First-principles data

Pb₅HgSe₆ (space group C2/m, #12) | PET-OMat-S (machine-learned potential) | average volume per atom 29 Å³/atom
Si₂CGe (space group Cm, #8), biaxially strained by -1.5% in the (001) plane | PET-OMat-S (machine-learned potential) | average volume per atom 15 Å³/atom
BaGe₄O₉ (space group P321, #150) | MACE-MPA-0 (machine-learned potential) | average volume per atom 14 Å³/atom [measured: BaGe4O9 (P3): volume = 13.17 Å³/atom (diffraction)]
CaLa9Cr5Ti5O30 (space group P1) | r2SCAN+U | average volume per atom 12 Å³/atom
Pb₂SnS₃ (space group Pmmn, #59) | DFT (r2SCAN) | average volume per atom 26 Å³/atom
WS₂O (space group Cmme, #67) | DFT (r2SCAN) | average volume per atom 24 Å³/atom
Ti₇Ni₆ (space group R3̄m, #166) | DFT (PBEsol) | average volume per atom 13 Å³/atom
Zn₂HfTiN₄ (space group P3m1, #156) | DFT (r2SCAN) | average volume per atom 11 Å³/atom
MgTiCo₂ (space group P4/mmm, #123) | DFT (r2SCAN) | average volume per atom 13 Å³/atom
Pb2SeS (space group P4/mmm), 1 + 1 superlattice | r2SCAN+rVV10 | average volume per atom 28 Å³/atom
Ni₄In₂SnSb (space group Pm, #6) | MACE-MPA-0 (machine-learned potential) | average volume per atom 16 Å³/atom
V₂FeGa (space group Ama2, #40) | DFT (r2SCAN) | average volume per atom 13 Å³/atom
Eu₂SiSe₄ (space group P2₁/m, #11) | r2SCAN+rVV10 | average volume per atom 26 Å³/atom
Ca2CoAlO6 (space group C2/m) | SevenNet-0 (machine-learned potential) | average volume per atom 11 Å³/atom
Mg₄CdSe₅ (space group P3m1, #156) | r2SCAN+rVV10 | average volume per atom 26 Å³/atom
Na₂MnI₅ (space group Cm, #8) | r2SCAN+U+rVV10 | average volume per atom 37 Å³/atom
Ta₇Mo (space group Cmmm, #65), biaxially strained by -1.6% in the (010) plane | PET-OMat-S (machine-learned potential) | average volume per atom 18 Å³/atom
Ba₃Cu₂O₄F₂ (space group I4/mmm, #139) | r2SCAN+U | average volume per atom 16 Å³/atom
ScHfAu4Si2 (space group Amm2), -0.8% biaxial strain in the (001) plane | hybrid DFT (HSE06) | average volume per atom 17 Å³/atom
PbMgSe2 (space group Pmc21) | DFT (r2SCAN) | average volume per atom 32 Å³/atom
ReMoS₃Te (space group P3m1, #156), pressure: 6 GPa | DFT (LDA) | average volume per atom 17 Å³/atom
Ce₂AsTe₃ (space group P4̄m2, #115) | r2SCAN+rVV10 | average volume per atom 29 Å³/atom
Os₃Be₁₇ (space group Im3̄, #204) | DFT (r2SCAN) | average volume per atom 9 Å³/atom
Cs₂KNa₃I₆ (space group Cm, #8) | DFT (r2SCAN) | average volume per atom 43 Å³/atom
KLiIn₂Se₄ (space group I4̄, #82) | DFT (PBEsol) | average volume per atom 29 Å³/atom
Al₄TeSeS₂ (space group R3m, #160), pressure: 4 GPa | PET-OMAD-S+D3(BJ) (machine-learned potential) | average volume per atom 21 Å³/atom
LaAg₂Zn₂ (space group I4/mmm, #139) | DFT (r2SCAN) | average volume per atom 21 Å³/atom
Sc₃CoP₂ (space group Pnma, #62) | DFT (r2SCAN) | average volume per atom 17 Å³/atom
NaLiCdO₂ (space group P3m1, #156), biaxially strained by +1.5% in the (112̄0) plane | MACE-MPA-0 (machine-learned potential) | average volume per atom 13 Å³/atom
BaY₂F₈ (space group C2/m, #12) | DFT (r2SCAN) | average volume per atom 14 Å³/atom
gamma-N | r2SCAN+rVV10 | average volume per atom 20 Å³/atom
Pt₃Ge₂ (space group Cmcm, #63) | DFT (r2SCAN) | average volume per atom 16 Å³/atom [measured: Pt3Ge2 (Pnma): volume = 15.83 Å³/atom (diffraction)]